Simulation summary

r2SCAN gives a neutral V_{Ta} center in trigonal TaWMn4 (space group P-3m1) (Ta-rich limit) an E_f (unrelaxed) of 4.30 eV and a net magnetic moment change Δμ of 1.3 μ_B.
r2SCAN gives rhombohedral CuTi4S8 (space group R-3m) a formation energy per atom of -1.36 eV/atom.
r2SCAN gives orthorhombic Y6InAl2 (space group Immm) an Al 3p orbital occupancy per atom of 2.5 and a mean energy of the filled aluminum 3p states measured from the Fermi level of -1.65 eV.
r2SCAN predicts that Cu2ZrTeSeS (space group C2/m) has a m_e* of 0.42 m₀.
B3PW91 gives Ga2Se2Te (space group I41md) (+1% uniaxial strain along [001]) a computed lowest direct bandgap of 2.912 eV.
r2SCAN predicts that orthorhombic YPdAu2 (space group Pmmn) has a C44 of 41.8 GPa, a C55 of 27.7 GPa and a C66 of 31.9 GPa.
B3LYP predicts that orthorhombic lanthanum scandate has a formation energy per atom of -3.86 eV/atom.
r2SCAN+rVV10 predicts that In(101) on Mo2N(100) (anti-anatase structure) has an interfacial work of separation of 2.14 J/m^2, a work of adhesion W_ad (at most 2γ_metal) of 1.03 J/m^2, a wetting angle θ of 0 deg and an interface spacing of 2.37 Å.
r2SCAN predicts that rhombohedral Sc2Fe9Al8 (space group R-3m) has a C11 of 289 GPa, a C12 of 75.9 GPa, a C13 of 26.0 GPa, a C33 of 276 GPa, a C44 of 63.6 GPa and a C14 of -0.3 GPa.
revTPSS gives NaCl-type terbium mononitride a B_0 of 166 GPa. In the lab, it shows a bulk modulus of 176 GPa (high-pressure X-ray powder diffraction to 43 GPa).
r2SCANh gives hexagonal Ba3PbSn12O16 (space group P-6) a computed band gap of 2.63 eV.
r2SCAN+U predicts that Ba8CoTi3Si8O32 (space group P4) has a C16 of -1.5 GPa.
HSE06 + SOC gives positive charge carriers (holes) in rhombohedral thallous iodate (space group R3m) a thermoelectric power at 600 K and a carrier density of 1e+18 cm⁻³ of 635 uV/K, a thermoelectric power at 600 K and a carrier density of 1e+19 cm⁻³ of 438 uV/K, a thermoelectric power at 600 K and a carrier density of 1e+20 cm⁻³ of 249 uV/K and a thermoelectric power at 600 K and a carrier density of 1e+21 cm⁻³ of 134 uV/K.
r2SCAN predicts that KRh2O4 (space group Pm) has a nearest-neighbour Rh–O distance of 2.00 Å and a nearest-neighbour K–O distance of 2.69 Å.
HSE06 gives a Li_{Mg} center in tetragonal magnesium germanium nitride (space group I-42d) (remark: further charges may be stable) a (−/0) defect level above the top of the valence band of 0.82 eV and a (−/0) defect level below the bottom of the conduction band of 3.13 eV.
HSE06 gives MnZrSnO6 (space group P42nm) a high-frequency dielectric constant ε_∞ of 5.24, a RI of 2.29, a linear birefringence of 0.139, a sub-bandgap reflectance of 0.154 and an electronic contribution to the polarizability of 14.3 Å³ per formula unit.
rev-vdW-DF2 gives orthorhombic Cs2Na2HfTe4 (space group C222) a formation energy per atom of -0.99 eV/atom.
r2SCAN predicts that tetragonal Y3Pd12Sb (space group P4/mmm) has a Drude plasma frequency of 3.07 eV, an RMS Fermi velocity of 4.77 ×10⁵ m/s, a product of electrical resistivity ρ and carrier mean free path λ of 27.7 ×10⁻¹⁶ Ω m², a minimum unscreened plasma frequency of 2.58 eV, a max. plasma freq. of 3.30 eV and a ρλ product along the best axis of 25.0 ×10⁻¹⁶ Ω m².
r2SCAN predicts that dilute-limit Mg incorporation in tetragonal SrNi4Sn2 (space group I4/mcm) (remark: it replaces Sr) has an E_sol at the solubility limit of 0.51 eV and a volume change of -9.4 Å³ per solute atom.
r2SCAN gives half-Heusler ScNiBi a C11 of 189 GPa, a C12 of 55.0 GPa and a C44 of 57.6 GPa.
r2SCAN+rVV10 with HSE06 band edges predicts that a V_{Se} center in monoclinic Rb2AgAs3Se6 (space group P21/c) (on the 4e position, fractional coordinates 0.25, 0.58, 0.96) (remark: further charges may be stable) has a 0–0 transition energy for electron capture starting from charge state +2 of 1.80 eV, a relaxation energy E_rel (electron capture, initial charge +2) of 0.50 eV, a mean energy of the phonons coupled to electron capture by a center of charge +2 of 15 meV, a Huang–Rhys factor (lower bound) for electron capture in the +2 charge state of 32.4, a classical electron capture barrier for charge state +2 of 0.85 eV and a free-to-bound emission peak (radiative electron capture, initial q = +2) of 1.30 eV.
r2SCAN+U gives trigonal Ba3MgU2O9 (space group P-3m1) a cell volume per atom of 15.7 Å³/atom.
r2SCAN with HSE06 band edges predicts that N vacancy in CaSiN2 (space group Pbca) (site 8c at 0.2 0.57 0.41) (remark: further charges may be stable) has a 0–0 transition energy for electron capture starting from charge state +3 of 3.32 eV, a relaxation energy E_rel (electron capture, initial charge +3) of 1.48 eV, a mean energy of the phonons coupled to electron capture by a center of charge +3 of 54 meV, a Huang–Rhys factor (lower bound) for electron capture in the +3 charge state of 27.2, a classical electron capture barrier for charge state +3 of 0.57 eV and a free-to-bound emission peak (radiative electron capture, initial q = +3) of 1.84 eV.
r2SCAN+rVV10 gives orthorhombic KLa4Te5 (space group Immm) a formation energy per atom of -1.79 eV/atom.